Computed values

1. CuMgBa2 (R3m): DFT-r2SCAN V/N 42.3 Å³/atom
2. ordered Cd0.5Zn0.5S (Pmc2_1): HSE06, with r2SCAN's spin-orbit correction calculated absorber band gap in the cell 2.59 eV
3. SnSiS2Te2 (P2_1): r2SCAN+rVV10 formation enthalpy -0.36 eV per atom
4. Ga2Pd8P (P4/mmm): DFT-r2SCAN colour parameter L* 84, redness (a*) -2, CIELAB b* 4, C*_ab 5
5. L10 CuAu (P4/mmm), +2% uniaxial strain along [100]: DFT-r2SCAN unit-cell parameter c 3.626 Å, density 14.88 g/cm^3, average nearest-neighbor distance 2.701 Å, shortest Au–neighbor distance in the first coordination shell 2.701 Å, first-shell Au bond distance (max.) 2.864 Å, mean strain normal to the load axis -0.968 % [measured: unstrained CuAu (tetra-auricupride, P4/mmm): density 15.03 g/cm³; unstrained CuAu (P4/mmm): a = 2.8, c = 3.67 Å (X-ray diffraction)]
6. AgNa5P2 (P6_3/mmc): r2SCAN shifted to the HSE06 gap n_⊥c (λ = 589 nm) 2.78, refractive index n_c at 589 nm 4.10
7. Ca3SrCs4Br12 (Im-3m): r2SCAN+rVV10 V/N 37.4 Å³/atom
8. Mo2MnSnN (P4/mmm): DFT-r2SCAN calculated band gap 0.00 eV